Computed values

Ga3InSe2S2 (P-3m1, No. 164), Al atom occupying a Ga lattice site (next to 1 Ga and 3 Se), 1 in 18; MS-PBEl; calculated largest Eg near the Fermi energy 1.415 eV; calculated gap between the highest occupied and lowest unoccupied levels 1.415 eV
AgCuAsO4 (I-4), Pb substituting for Ag, 1 in 4; HISS (remark: doubtful: it relaxed to a cell whose proportions differ from the given one's by over 8%); calculated largest Eg near the Fermi energy 2.650 eV; calculated gap between the highest occupied and lowest unoccupied levels 0.017 eV; net spin magnetization integrated over the cell 3 μB; largest single-site spin moment (m_max) 0.822 μB
Al2MgSe4 (P-42m, No. 111), neutral Al-on-Mg antisite defect, 28-atom cell; B1WC; calculated largest Eg near the Fermi energy 2.513 eV; calculated gap between the highest occupied and lowest unoccupied levels 0.000 eV
CuBC4N4 (P-43m), F substituting for B, 1 in 4; HSE12s (remark: doubtful: the cell isn't fully relaxed); calculated largest Eg near the Fermi energy 3.005 eV; calculated gap between the highest occupied and lowest unoccupied levels 3.005 eV
Ga4Al2N5P (Cm), neutral P-on-Ga antisite (site 4 of 4), 36-atom cell; HLE17; calculated largest Eg near the Fermi energy 0.795 eV; calculated gap between the highest occupied and lowest unoccupied levels 0.795 eV
orthorhombic AgCNS (Pnnm); DFT-LDA; calculated largest Eg near the Fermi energy 2.001 eV; calculated gap between the highest occupied and lowest unoccupied levels 2.001 eV; vs experimental value: AgCNS (C2/c): band gap = 3.4 eV (powder, nanostructure, diffuse reflectance)
Mo3S4 (R-3), Cr substituting for Mo, 1 in 12; HSE; calculated largest Eg near the Fermi energy 0.297 eV; calculated gap between the highest occupied and lowest unoccupied levels 0.000 eV; vs experimental value: undoped Mo3S4 (Mo6PbS8 type, R-3): band gap = 0 eV (a metal, no gap)
BiLi2SbTe4 (P2/m, No. 10); HSE; calculated largest Eg near the Fermi energy 1.298 eV; calculated gap between the highest occupied and lowest unoccupied levels 1.298 eV
ZrCdTlF7 (Cmcm, No. 63), neutral vacancy on the Tl sublattice, 40-atom cell; MS0; calculated largest Eg near the Fermi energy 4.581 eV; calculated gap between the highest occupied and lowest unoccupied levels 0.399 eV
Al2Ga2InN5 (Imm2, No. 44), neutral In-on-Ga antisite defect, 30-atom cell; GGA-PBEsol; calculated largest Eg near the Fermi energy 1.686 eV; calculated gap between the highest occupied and lowest unoccupied levels 1.686 eV
Ca3MgO4 (Cmmm); B3PW91; calculated largest Eg near the Fermi energy 5.896 eV; calculated gap between the highest occupied and lowest unoccupied levels 5.896 eV
chalcopyrite CdSiP2; DFT-LDA; calculated largest Eg near the Fermi energy 1.275 eV; calculated gap between the highest occupied and lowest unoccupied levels 1.275 eV; vs experimental value: band gap = 2.2 eV
SrO2 (Cmcm, No. 63); HSE; calculated largest Eg near the Fermi energy 4.444 eV; calculated gap between the highest occupied and lowest unoccupied levels 4.444 eV
Ba2SiO4 (P2_1/m, No. 11), Ge atom occupying a Si lattice site, 1 in 8; HSE; calculated largest Eg near the Fermi energy 5.905 eV; calculated gap between the highest occupied and lowest unoccupied levels 5.905 eV
3R-InCuO2; B3PW91; calculated largest Eg near the Fermi energy 2.069 eV; calculated gap between the highest occupied and lowest unoccupied levels 2.069 eV
InSc2Y3N6 (P-3m1, No. 164), neutral Y-on-Sc antisite defect, 36-atom cell; HSE; calculated largest Eg near the Fermi energy 1.401 eV; calculated gap between the highest occupied and lowest unoccupied levels 1.401 eV
Ga2S2Te (I4_1md, No. 109), Nb atom occupying a Ga lattice site, 1 in 16; HSEsol; calculated largest Eg near the Fermi energy 1.643 eV; calculated gap between the highest occupied and lowest unoccupied levels 1.643 eV; net spin magnetization integrated over the cell 2 μB; largest single-site spin moment (m_max) 1.384 μB
Al3Ga5Se5S3 (P3m1, No. 156), I atom occupying a S lattice site (site 2 of 3), 11.1% I; HSE06+D3(BJ); calculated largest Eg near the Fermi energy 1.661 eV; calculated gap between the highest occupied and lowest unoccupied levels 0.000 eV
SnCdAg2SSe3 (Cm, No. 8), I atom occupying a Se lattice site (site 2 of 2), 1 in 12; HSE (remark: doubtful: a missing or small moment may come from starting with too little spin, or none); calculated largest Eg near the Fermi energy 0.571 eV; calculated gap between the highest occupied and lowest unoccupied levels 0.000 eV
AlIn2BP4 (Amm2, No. 38); WC; calculated largest Eg near the Fermi energy 0.278 eV; calculated gap between the highest occupied and lowest unoccupied levels 0.278 eV